Simulation summary

We ran r2SCAN+rVV10 on CeK₂Br₆ (P3̄1m) and found that its heat of formation is -1.84 eV/atom.

When AlMn₂NaO₆ (Cmcm) is calculated with r2SCAN+rVV10, the shear modulus μ is 48 GPa and the Young's modulus E is 120 GPa.

We ran r2SCAN on niobium-doped MoTe₂ with a dopant concentration of 10^18.5 cm⁻³, grown at 650 °C and anion share 0.3 and found that its log10 of the hole concentration in cm⁻³ is 18.35 and its dopant chemical potential relative to saturation is -0.774 eV.

When WC-type molybdenum monocarbide is calculated with DFT-PBE, the mean density of states in a window of roughly ±0.2 eV centred on EF is 0.216 states/eV per atom and the mean Fermi speed is 5.499 10⁵ m/s.

We ran DFT-HSE06 on RhAgF₄ (P2/m) and found that its calculated band gap is 2.83 eV.

We ran r2SCAN+rVV10 on VBiPb₂O₆ (P2₁/c) and found that its volume per atom is 16.0 Å³/atom. In the lab, VBiPb2O6 (Pc) shows a volume of 16.36 Å³/atom (diffraction).

We ran DFT-HSE06 on rutile palladium dioxide and found that its calculated lowest direct bandgap is 0.57 eV, its mass density is 7.39 g/cc and its E_hull (compound itself excluded from the hull) is 173 meV per atom. As measured, it has a density of 7.44 g/cm³ (rutile, powder, pycnometric).

When AlYH₆ (R3̄m) is calculated with r2SCAN+rVV10, the mass density is 3.03 g/cc, the E_hull (compound itself excluded from the hull) is 34 meV per atom and the cohesive energy is 3.14 eV/atom.

We ran DFT-r2SCAN on Pd₂SrSi₂ (P4/nmm) and found that its calculated band gap is 0.00 eV.

We ran vdW-DF-cx on titanium trisulfide (TiS₃) (P2₁/m) and found that its E_exf is 24.1 meV Å⁻², its ionisation energy of a free-standing layer is 5.47 eV, its total magnetic moment per area of an isolated single layer is 0 μB per nm², its calculated smallest direct bandgap minus fundamental bandgap of an isolated layer is 0.00 eV and its calculated band gap shift of the free-standing single layer relative to the bulk is 0.03 eV.

We ran SevenNet-0 (machine-learned potential) on RhCuAl (F-43m) and found that its lowest ω_opt(Γ) (< 0 if imaginary) is 188.5 cm^-1.

We ran DFT-PBEsol on tungsten dinitride (WN₂) (P6̄m2) and found that its volume per atom is 9.4 Å³/atom. In experiments on WN2 (R-3m), the volume is 13.18 Å³/atom (diffraction).

We ran PET-OMAD-S (machine-learned potential) on AlB2-type vanadium diboride and found that its bulk elastic modulus is 283 GPa. Experimentally, it has a bulk modulus of 262 GPa (high-pressure X-ray diffraction).

We ran DFT-r2SCAN on AuRb₄I₃ (I4/mmm) and found that its magnetic moment per atom is 0.00 μB per atom.

We ran r2SCAN+rVV10 on NdC₄SeI (Pm) (spin-restricted) and found that its mass density is 4.46 g/cc.

When 1700 °C-grown diamond (C) B-doped to 10^20.15 cm⁻³ is calculated with r2SCAN (remark: in holes, at the solubility limit), the doping limit in cm⁻³ (log10) is 20.28.